Calculated properties

* Cu₄Ag₂Al₉ in C2/m: CHGNet 0.3.0 (machine-learned potential) volume 15 Å³/atom
* CeBi₂NpO₈ in P1̄: r2SCAN volume 14 Å³/atom
* PKU-5 (Al4B6O15): r2SCAN volume 10 Å³/atom
* Ta₅VPt₂ in P4̄m2, without spin polarization: PBEsol volume 16 Å³/atom
* SrZn₂GaSi in I4mm: HISS volume 20 Å³/atom
* Be₂Zn₃S₃Te₂ in R3m: SG4 volume 20 Å³/atom
* SrBe₂PAs in I4mm: r2SCAN volume 18 Å³/atom
* Ag2SeCl in P21/c: r2SCAN volume 22 Å³/atom
* Na₂MoO₃(SeO₃) in P2₁3: r2SCAN volume 14 Å³/atom; vs experiment: volume 14.69 Å³/atom (diffraction)
* ScZr₂Co₉ in R3̄m: r2SCAN volume 13 Å³/atom
* B2 RhGa in Pm-3m: optB86b-vdW volume 14 Å³/atom; vs experiment: volume 13.55 Å³/atom (diffraction)
* Fe₀.₂₅Sn₀.₇₅Pt₃ in Pm3̄m, statistically disordered mixed crystal: r2SCAN volume 16 Å³/atom
* W2NiAl3 in R-3m: r2SCAN volume 14 Å³/atom
* La₄IrAsTe₂ in P2/m: r²SCAN+rVV10 volume 31 Å³/atom
* SrZn₂F₆ in C2/m, (001) biaxial strain, ε = +1.2%: SevenNet-l3i5+D3(BJ) (machine-learned potential) volume 15 Å³/atom
* Tl₂AlCr₂Se₆ in C2/m: r2SCAN volume 25 Å³/atom